[r2SCAN+U ΔSCF, scaled to measurement] orthorhombic NaO₄SiY (Pnma): estimated energy of Ce³⁺'s lowest 4f-5d absorption = 3.45 eV
[PBEsol ΔSCF, scaled to measurement] CsBaCaH3S (P4/nmm): estimated energy of Ce³⁺'s lowest 4f-5d absorption = 2.09 eV
[PBEsol ΔSCF, scaled to measurement] monoclinic GdI₆K₂Tl (C2): estimated energy of Ce³⁺'s lowest 4f-5d absorption = 3.40 eV